DFT results

According to DFT (r2SCAN), HfSb₂ (space group P4/nmm) has a volume of 24.2 Å³ per atom. Experimentally, HfSb2 (Pnnm) has a volume of 24.00 Å³/atom (diffraction). At the r2SCAN+U with independent particles and HSE06's gap, at long wavelengths level, KMnVO₄ (space group P321) (gap: HSE06, wavelength: 589, thickness: 500) shows a long-wave refractive index by independent particles of 1.87 and a long-wave birefringence by independent particles of 0.022. According to r2SCAN+rVV10, Na2Sc3Au4 (space group I4/mmm) has a volume of 21.3 Å³ per atom. At the DFT-PBE level, HgZnO₂ (space group P3m1) shows a lattice constant a of 3.404 Å and a lattice constant c of 5.954 Å. According to hybrid DFT (HSE06), RbCuSe (space group P6₃/mmc) has a calculated band gap of 1.23 eV. According to DFT (r2SCAN), Co₂HfGe (space group Fm3̄m) has a density of 11.36 g/cm³, a cohesive energy of 5.36 eV/atom and a states at Fermi level of 0.17 per eV per atom. At the a learned potential, harmonic, on a structure that the potential relaxed and DFT didn't level, Bi2TeO6 (space group P21/c) shows a lowest optical phonon at Γ (negative if imaginary) by a learned potential of 34 cm⁻¹, a highest phonon at Γ without the LO shift by a learned potential of 831 cm⁻¹, a lowest phonon among the waves that double the cell (negative if imaginary) by a learned potential of 20 cm⁻¹, a most imaginary phonon (negative, or 0 if there is none) by a learned potential of 0 cm⁻¹, a top of the phonon spectrum by a learned potential of 831 cm⁻¹ and a mean phonon frequency by a learned potential of 336 cm⁻¹. According to DFT (r2SCAN), Tl₂BrCl (space group Fm3̄m) has a magnetic moment of 0.00 μB per atom. At the DFT-PBEsol level, ScRu₂Al₂ (space group I4/mmm) shows a formation energy of -0.64 eV per atom. At the DFT (r2SCAN) level, rhombohedral LaAlO3 (space group R-3c) (+1% biaxial strain in the (0001) plane) shows a calculated smallest direct gap of 4.585 eV. Experimentally, unstrained LaAlO3 (R-3c) has a band gap of 5.6 eV (single crystal, optical measurement). At the DFT (r2SCAN) level, RbNa2Zn3As3 (space group P6322) shows a density of 4.15 g/cm³ and a cohesive energy of 2.28 eV/atom. At the r2SCAN+rVV10 level, Ba2InTaO6 (space group Fm-3m) shows a magnetic moment of 0.00 μB per atom. According to DFT (r2SCAN), C15 LaMg2 (space group Fd-3m) has a volume of 28.3 Å³ per atom. Experimentally, LaMg2 (Fd-3m) has a volume of 28.14 Å³/atom (diffraction). According to r2SCAN+rVV10, LiMnSb (space group P4/nmm) has a formation energy of -0.47 eV per atom. At the DFT (r2SCAN) level, Ta (space group Im-3m) shows a volume of 18.2 Å³ per atom. As measured, it has a volume of 18.06 Å³/atom (diffraction). According to AM05, V₆RuGe (space group Pm3̄) has a density of states within about 0.2 eV of the Fermi level of 0.867 states/eV per atom.